First-principles data

| formula | space group | system | theory | volume [Å³/atom] | experiment |
|---|---|---|---|---|---|
| monoclinic AcTaO4 | C2/c | - | r²SCAN | 15 | - |
| tetragonal ThC2 (thorium dicarbide) | P42/mmc | - | r²SCAN | 16 | ThC2 (C2/c): volume 14.69 Å³/atom (diffraction) |
| rhombohedral TlWF6 | R-3m | - | HSE06 | 18 | - |
| monoclinic NpBe2Si2 | C2/m | - | r²SCAN | 15 | - |
| TiN (titanium(III) nitride) | - | P = 2.5 GPa | MEAM (force field) | 10 | TiN (Fm-3m) at ambient pressure: volume 9.51 Å³/atom (diffraction) |
| tetragonal LaNiSi | I41md | - | r²SCAN | 20 | - |
| zinc-blende BP | F-43m | - | r²SCAN | 12 | volume 11.68 Å³/atom (diffraction) |
| trigonal Ti3TaC3Cl2 | P3m1 | - | r²SCAN+rVV10 | 13 | - |